Calculated properties

At the DFT-r2SCAN level, tetragonal Ti5VIr2 [#115] shows a mean atoms-in-molecules (AIM) basin volume for Ti of 11.1 Å^3, a mean atoms-in-molecules (AIM) basin volume for V of 12.9 Å^3 and a mean atoms-in-molecules (AIM) basin volume for Ir of 27.0 Å^3.

At the r2SCAN+rVV10 level, amorphous Hf54Zr20Y15Si11 oxynitride with 35% N (remark: a learned potential made the glass) shows an electronic contribution to the dielectric constant of 5.20 and a static dielectric constant of 21.5.

According to DFT-r2SCAN, the (001) surface of tetragonal La3AgZn2 [#123] (outermost layer half a layer of Ag, subsurface La) has an outward relaxation of surface Ag atoms relative to the slab center of -0.07 angstrom.

At the r2SCAN with spin–orbit coupling level, hexagonal YMg14Mn [#187] shows an orbital moment per Y atom (M ∥ c) of -0.002 Bohr magnetons.

According to DFT-r2SCAN, rhombohedral SrThCl6 [#148] (under +0.75% shear between [11-20] and [0001]) has a ΔE vs. the undeformed cell of 0.064 meV per atom and a tangential stress of 0.083 GPa.

At the DFT-r2SCAN level, monoclinic Si6GeCSn4 [#5] (under biaxial strain of +2.4% in the (001) plane) shows a lowest optical phonon frequency at Γ (imaginary shown as negative) of 72.77 1/cm.

According to DFT-r2SCAN, orthorhombic Hf3CuN [#63] has a K0 of 173 GPa.

At the DFT-r2SCAN level, BaPd2P4 [I4/mmm] shows a TCR at 300 K of 0.37 % per K, an electrical resistivity at 77 K of 8.2 μΩ-cm, a lowest 8 nm nanowire resistivity among the three axes at 300 K of 65 μΩ-cm, a current-weighted electron mean free path at 300 K of 6.9 nm, a Drude relaxation time at 300 K of 12 fs and an electron thermal conductivity ke at 300 K (WF law) of 15 W/mK.

In the lab, MoSeS (P3m1) shows an optical gap of 1.78 eV (film, 1 layer, 0 K, photoluminescence of the neutral exciton). According to GW (G₀W₀@r2SCAN), 3R-MoSeS [#160] has a calculated minimum direct band gap of 1.95 eV, a VBM quasiparticle weight Z of 0.74, a quasi-particle pole strength at the conduction band bottom of 0.76, a calculated fundamental gap including spin–orbit effects of 1.25 eV and a calculated direct gap Eg,dir with spin-orbit coupling included of 1.86 eV.

At the r2SCAN+rVV10 with HSE06 band edges level, F on Se's site in TlCuThSe3 [Cmcm] (site 8f at 0 0.37 0.57, in the growth that favours it most) shows a formation energy at the VBM for charge state +1 of 0.14 eV, a formation energy at the VBM for charge state 0 of 2.10 eV, a formation energy at the VBM for charge state -1 of 3.81 eV, a formation energy at the VBM for charge state -2 of 6.18 eV and a formation energy at the VBM for charge state -3 of 8.96 eV.

At the r2SCAN+rVV10 with HSE06 band edges level, orthorhombic InI(010) with a cubic CdTe(110) overlayer shows a ΔEv (CdTe relative to InI) of -0.298 eV and a ΔEc (CdTe relative to InI) of -0.423 eV.

According to DFT-PBEsol, tetragonal NbPt5Zn2 [#139] (under biaxial strain of -2% in the (001) plane) has a density of states N(E) averaged over approximately EF ± 0.2 eV of 0.383 states/eV per atom, a ΔE vs. the undeformed cell of 10.97 meV per atom and an average in-plane stress (tensile positive) of -6.506 GPa.

At the DFT-r2SCAN level, a neutral F vacancy in Ba2Y(CO3)2F3 [Pbcn] (site 4c at 0 0.1 0.25, F-rich) shows a ΔEf without atomic relaxation of 6.71 eV and a ΔM_tot of 1 Bohr magnetons.

At the DFT (LDA) level, monoclinic ScAgS2 [#5] shows an electron band mass of 0.75 m_e.

At the TASK level, trigonal BaFeTeO6 [#149] shows a largest single-site spin moment (m_max) of 3.713 Bohr magnetons.

According to r2SCAN+U, Li2FeTiO4 [Imma] has a density ρ of 4.04 g/cm³ and an energy relative to competing phases of 55 meV per atom.

At the r2SCAN+U level, trigonal TbCrTeO6 [#163] shows an rms vibrational amplitude of terbium in the c direction at 298 K of 0.060 angstrom, an rms thermal displacement of Tb atoms normal to the c axis at 298 K of 0.071 angstrom, an rms vibrational amplitude of chromium in the c direction at 298 K of 0.068 angstrom, an rms thermal displacement of Cr atoms normal to the c axis at 298 K of 0.054 angstrom, an rms vibrational amplitude of tellurium in the c direction at 298 K of 0.059 angstrom and an rms thermal displacement of Te atoms normal to the c axis at 298 K of 0.051 angstrom.

At the DFT-r2SCAN level, hexagonal SrPt6B2 [#191] shows a calculated fundamental gap including spin–orbit effects of 0.00 eV.

According to DFT-r2SCAN, tetragonal MgRh5Al4 [#123] has a stiffness coefficient c11 of 351 GPa, a stiffness coefficient c12 of 120 GPa, a stiffness coefficient c13 of 112 GPa, a stiffness coefficient c33 of 325 GPa, a stiffness coefficient c44 of 113 GPa and a stiffness coefficient c66 of 113 GPa.

According to SevenNet-0 (machine-learned potential), nitrogen replacing oxygen (N(O)) (4-fold site) in triclinic BaCaRu2O8 [#2] (on 1 of 24 sublattice sites) has a substitution energy E_sub of 2.45 eV.

According to DFT-r2SCAN, orthorhombic SrGeO2 [#59] has a cell volume per atom of 19.5 Å³ per atom.

According to DFT-r2SCAN, Ca4H6BrCl [C2/m] has an average high-frequency dielectric constant of 4.276 and a long-wavelength index of refraction (isotropic average) of 2.068.

According to r2SCAN+U, triclinic MgAl2VO6 [#1] (at 600 kelvin) has an intragranular κ_lat along the a axis (grain size 100 nm) of 5.4 W/mK, a κL ∥ b (within one 100 nm grain) of 4.9 W/mK and a lattice contribution to the thermal conductivity along c within one grain of size 100 nm of 5.0 W/mK.

According to DFT-r2SCAN, orthorhombic Ti4V3Ni5 [#38] has a Fermi-level density of states of 0.99 per eV per atom.